DFT results

Compound	Symmetry	Case	Theory	Remark	Result	expt.
Na3Sm2SbTe6	C2/m	-	r2SCAN+rVV10	-	effective mass of holes at 9° to the a-axis 0.65 m_0; effective hole mass parallel to b 1.0 m_0; hole effective mass at 9° from the c* axis 2.9 m_0	-
Pd7Se2	P21/c	(100) surface, ending in half a plane of Pd over Pd and Se	DFT-r2SCAN	-	work function φ 4.82 eV	-
Ba4Sn2Bi5	P2/m, #10	-	r2SCAN+rVV10	-	bulk modulus B0 36 GPa	-
karrooite (MgTi2O5)	Cmcm, #63	-	HSEsol	-	cell length a 3.699 angstrom; unit-cell edge length b 9.635 angstrom; c 9.921 angstrom	a = 3.739, b = 9.719, c = 10.016 Å (powder XRD, on the paper's own axes)
Na2CdSnO4	P2/m, #10	neutral Na_Sn defect, 32-atom cell	DFT (LDA)	-	net spin magnetic moment per cell 3 Bohr magnetons; max. atomic spin moment ms 0.464 Bohr magnetons	-
Ba3Au4Ge2	C2/m, #12	-	DFT-r2SCAN	-	ρ × λ (worst axis) 171 ×10⁻¹⁶ Ω m²	-
LuMg2Cr3S8	R-3m, #166	-	DFT-r2SCAN	-	magnetic moment 0.00 μ_B/atom	-
Sc3Hf2	C2/c, #15	-	DFT-r2SCAN	-	Sc 3d partial density of states at the Fermi level per eV per Sc atom 1.14; Hf 5d partial density of states at the Fermi level per eV per Hf atom 1.15	-
Ti3PdO	I4/mcm, #140	-	DFT-r2SCAN	the magnetic order is undecided	magnetic moment 0.27 μ_B/atom	-
AgBO2	Cc, #9	-	DFT-r2SCAN	-	shear modulus μ 11.1 GPa; modulus of elasticity 28.9 GPa; ν 0.30; ρ 4.38 g/cm3; B 10.1 GPa; universal anisotropy index (5G_V/GR + KV/KR − 6) 17	-
CsCu2IBrCl	P21/m, #11	-	r2SCAN+SOC	-	spin splitting of the valence band 0.00 meV; α (VB spin splitting) 0.00 eV Å; conduction-band spin splitting 0.00 meV; coefficient α of the linear-in-k spin splitting in the conduction band 0.00 eV Å	-
1T-SnSe2	P-3m1, #164	+1.5% biaxial strain in the (10-10) plane, other dimensions held	HSE06+D3	-	calculated E_gap 1.39 eV	unstrained SnSe2 (P-3m1): band gap 1.02 eV
MgPdO3	R3c, #161	-	DFT-r2SCAN	-	mean energy of the longitudinal polar phonons 72 meV	-
La7BiS5	Cmcm, #63	-	r2SCAN+rVV10	-	cell volume per atom 27.8 Å³ per atom	-
BaCdAsF	P4/nmm, #129	-	HSE06+SOC	-	intrinsic Seebeck coefficient at 900 K -346 μV K⁻¹	-
Zr2V3Fe	R-3m, #166	-	DFT-r2SCAN	-	bulk modulus B0 117 GPa	-
La2CuS4	P21/c, #14	holes in the valence band	r2SCAN+SOC	-	Seebeck coefficient at 900 K and a carrier concentration of 1e+18 cm⁻³ 706 μV K⁻¹; Seebeck coefficient at 900 K and a carrier concentration of 1e+19 cm⁻³ 508 μV K⁻¹; Seebeck coefficient at 900 K and a carrier concentration of 1e+20 cm⁻³ 311 μV K⁻¹; Seebeck coefficient at 900 K and a carrier concentration of 1e+21 cm⁻³ 123 μV K⁻¹	-
rock-salt CaO	-	-	DFT-r2SCAN	-	cell length a 4.795 angstrom; ρ 3.379 g/cm3; mean distance to the closest neighbouring atom 2.397 angstrom; mean bond length at the Ca site for 6-fold coordination 2.397 angstrom	a = 4.811 Å (fcc, 298 K), density 3.3453 g/cm³ (rock salt, 299 K, X-ray density)
C10H4Br4N2	P-1, #2	-	r2SCAN+rVV10	-	E_above_hull 313 meV/atom; atomization energy per atom 4.97 eV/atom; ρ 2.58 g/cm3	-
H	P63/mmc, #194	-	DFT-HSE06	-	calculated direct band gap 10.36 eV; calculated band gap with SOC 10.21 eV	H2 (solid, P63/mmc): optical gap 10.9 eV (electronic excitation threshold at zero pressure), band gap 15.0 eV (solid molecular hydrogen)
TiF	R-3m, #166	-	r2SCAN+U+rVV10	-	avg. Bader charge (Ti) 0.80 e; avg. Bader charge (F) -0.80 e	-
Y4Al2O9	P21/c	-	r2SCAN, harmonic	-	highest r2SCAN phonon frequency 916 cm⁻¹; min. cell-doubling phonon freq. (r2SCAN, imaginary as negative) 55 cm⁻¹; high-to-low edge ratio of the lowest-lying vibrational band gap at the r2SCAN level (1 if no gap opens) 1.01; volumetric heat capacity at 298 K in the harmonic approximation (r2SCAN) 2.28 MJ/(m³·K)	-
Ag2MoI4O14	C2/c, #15	-	DFT-r2SCAN	-	mean atoms-in-molecules (AIM) basin volume for Ag 19.0 Å^3; mean atoms-in-molecules (AIM) basin volume for Mo 9.1 Å^3; mean atoms-in-molecules (AIM) basin volume for I 15.8 Å^3; mean atoms-in-molecules (AIM) basin volume for O 14.3 Å^3	-
YSc2S3	P-3m1, #164	-	DFT-PBEsol	-	elastic modulus C33 147.7 GPa; elastic modulus C44 90.95 GPa; VRH Poisson's ratio 0.278; longitudinal acoustic velocity (polycrystalline average) 6.585 km/s; transverse elastic wave velocity in the polycrystal 3.649 km/s; θD from the mean sound velocity 460.4 K	-
SrBiFeTiO6	R3	-	DFT-HSE06	-	calculated E_gap 3.67 eV	-
Rb3Y(BO3)2	Pnnm	-	r2SCAN+rVV10	-	shear modulus μ 32 GPa; modulus of elasticity 86 GPa	-
Ta3W2Mo4	P-3m1, #164	-	optPBE-vdW	doubtful: it includes the strain energy of another functional's geometry	enthalpy of formation -0.12 eV/atom	-
TaNbMo2C2	P3m1, #156	neutral v_C defect (next to 3 Mo and 3 Ta), 24-atom cell	DFT-r2SCAN	-	average nearest-neighbor outward relaxation at the defect site 0.016 angstrom; maximum host-atom displacement 0.076 angstrom	-
Ti2Ru4Ga3	P-3m1, #164	-	DFT-r2SCAN	-	ε′(633 nm) 25; ε″(633 nm) 34	-
Cs3(B12H12)Br	R-3m, #166	-	DFT-r2SCAN	-	vibrational contribution to the free energy at 50 K 168 meV/atom; vibrational contribution to the free energy at 100 K 165 meV/atom; vibrational contribution to the free energy at 200 K 157 meV/atom; vibrational contribution to the free energy at 298 K 145 meV/atom; vibrational contribution to the free energy at 600 K 87 meV/atom; vibrational contribution to the free energy at 1000 K -32 meV/atom	-
C40H24N6O8Zn2	P-1, #2	-	r2SCAN+rVV10	-	E_above_hull 209 meV/atom; atomization energy per atom 5.44 eV/atom; ρ 1.82 g/cm3	-
InTaS2	P-6m2, #187	-	DFT-r2SCAN	-	highest phonon frequency ω_max 396 cm⁻¹; ⟨ωph⟩ 207 cm⁻¹; Debye temperature ΘD based on the mean phonon frequency ⟨ω⟩ 397 K; largest frequency gap in the phonon band structure 104 cm⁻¹; phonon zero-point energy EZP 38.5 meV/atom; cv at 298 K 0.249 J/g·K	-